## La5Pd2Au2 (space group Cmce)
r2SCAN results
formation enthalpy: -0.73 eV per atom

## Pt2RhIn (space group P4/mmm)
r2SCAN results
shear modulus G: 78.4 GPa
Young's modulus: 210 GPa
negative ratio of transverse to axial strain: 0.34
ρ_calc: 16 g/cm^3
bulk modulus B: 218 GPa
universal elastic anisotropy index: 0.66

## SrRh6Sn3Sb (space group P-6m2)
r2SCAN results
unscreened Drude plasma frequency ħω_p: 3.27 eV
smallest eigenvalue of the unscreened plasma frequency tensor: 2.99 eV
energy of the lowest plasmon mode: 14.93 eV
negative of the ratio of the real to the imaginary part of the permittivity at 633 nm: 0.07
percentage of solar radiation absorbed by an opaque slab: 45 %
daylight transmission at 10 nm thickness: 27 %

## K3LaPr2Te6 (space group C2/m)
r2SCAN+rVV10 shifted to the HSE06 gap results
remark: 4f levels left out
calculated onset–gap separation (E_onset − E_gap): 0.67 eV
direct optical absorption onset E_onset at 10 μm⁻¹: 2.79 eV
coefficient of direct absorption for 589 nm light: 0.00 per μm
photovoltaic efficiency limit of a 0.5 μm film from direct optical transitions: 6.9 %

## CsCl-type PdAl
PBEsol results
formation enthalpy: -0.90 eV per atom
experiment: PdAl (phase not stated): formation enthalpy = -39 kcal/mol, or -0.846 eV/atom (298 K)

## La2Co3NiAs4 (space group P-4m2)
r2SCAN results
average Bader volume of La: 20.0 Å³
average Bader volume of Co: 12.9 Å³
average Bader volume of Ni: 13.6 Å³
average Bader volume of As: 18.9 Å³

## ScMg2Au6 (space group C2/c)
r2SCAN results
DOS at EF: 0.36 per eV per atom

## FrNp3O9 (space group P-1)
r2SCAN+U results
cell volume per atom: 17.9 Å3/atom

## SmBiO4 (space group C2/c)
r2SCAN results
cell volume per atom: 13.8 Å3/atom

## ZnTiO3 (space group P-1), under biaxial strain of +2% in the (001) plane
HSE06+BSE results
electron–hole binding energy of the lowest direct excitonic state: 1.248 eV
lowest dipole-allowed exciton energy: 4.106 eV
real part of the complex refractive index at 589 nm with excitonic effects: 2.058

## PdP3O9 (space group P-1)
r2SCAN shifted to the HSE06 gap results
calculated onset–gap separation (E_onset − E_gap): 0.06 eV
direct optical absorption onset E_onset at 10 μm⁻¹: 4.25 eV
coefficient of direct absorption for 589 nm light: 0.00 per μm
photovoltaic efficiency limit of a 0.5 μm film from direct optical transitions: 4.8 %

## Mg2In6Sn (space group P-1), (001)-oriented surface
r2SCAN results
work function: 4.16 eV

## Ce4ON3 (space group Cmmm)
HSE06 results
calculated E_gap: 0.00 eV

## Cd2B2O5 (space group P-1), Li dopant on a Cd site, 2i site, fractional coordinates 0.23, 0.35, 0.09, growth regime where this defect forms most readily
r2SCAN with HSE06 band edges results
remark: further charges may be stable
energy of formation for net charge 0 with the electron chemical potential at the VBM: 1.77 eV
energy of formation for net charge -1 with the electron chemical potential at the VBM: 3.19 eV

## Sc6Pt5Ge (space group P2/m)
r2SCAN results
mean net atomic charge of Sc from Bader analysis: 1.65 e
mean net atomic charge of Pt from Bader analysis: -1.75 e
mean net atomic charge of Ge from Bader analysis: -1.15 e

## D022 VPt3 (space group I4/mmm)
r2SCAN with spin–orbit coupling results
V orbital moment for magnetization along [1 −1 0]: 0.059 μB

## amorphous AsTeS (atomic ratio As:Te:S = 20:53:27)
r2SCAN+rVV10 results
remark: a learned potential made the glass
phonon heat capacity Cv(100 K) in the harmonic approximation: 0.198 J g⁻¹ K⁻¹
phonon heat capacity Cv(150 K) in the harmonic approximation: 0.229 J g⁻¹ K⁻¹
phonon heat capacity Cv(200 K) in the harmonic approximation: 0.245 J g⁻¹ K⁻¹
phonon heat capacity Cv(250 K) in the harmonic approximation: 0.254 J g⁻¹ K⁻¹
phonon heat capacity Cv(300 K) in the harmonic approximation: 0.260 J g⁻¹ K⁻¹
phonon heat capacity Cv(400 K) in the harmonic approximation: 0.265 J g⁻¹ K⁻¹

## Mn3Pt (space group P-4m2)
PBEsol results
resistivity ρa at T = 300 K: 84 μΩ·cm
ρc(300 K): 98 μΩ·cm
experiment: Mn3Pt (cubic L1_2, Pm-3m): resistivity = 65 μΩ cm (single crystal, 300 K, electrical transport)

## RhSeF (space group P3m1)
r2SCAN and r2SCAN+rVV10 results
highest polar LO phonon frequency: 365 cm-1

## Ba4CrTa3O12 (space group Im-3m)
r2SCAN+U results
plasma energy ħω_p: 2.56 eV
vF,rms: 4.28 ×10⁵ m/s
ρ0 × λ: 34.0 ×10⁻¹⁶ Ω m²
transport spin polarization Pt: -100 %

## LuCoO2 (space group R-3m)
HSE06 results
calculated smallest direct band-gap energy Eg,dir: 1.96 eV

## C8H16Mn3N6O16 (space group P-1)
r2SCAN+U+rVV10 results
bulk modulus B0: 33 GPa

## Mn2Fe3V(PO4)6 (space group R3)
r2SCAN+U results
bulk modulus B0: 136 GPa

## AlAsS3 (space group C2/m)
r2SCAN with spin–orbit coupling results
remark: The undoped crystal's own electrons and holes change the coefficient by 10 μV/K or more up to 10¹⁸ per cm³ at 900 K, and the second set's often at heavier doping and lower temperature too. Those values hang on the gap, and on giving electrons and holes the same relaxation time. r2SCAN usually makes a gap too narrow. HSE06 gives these bands a gap of 1.98 eV
undoped thermopower S at 900 K with relaxation time inversely proportional to the DOS: -728 μV/K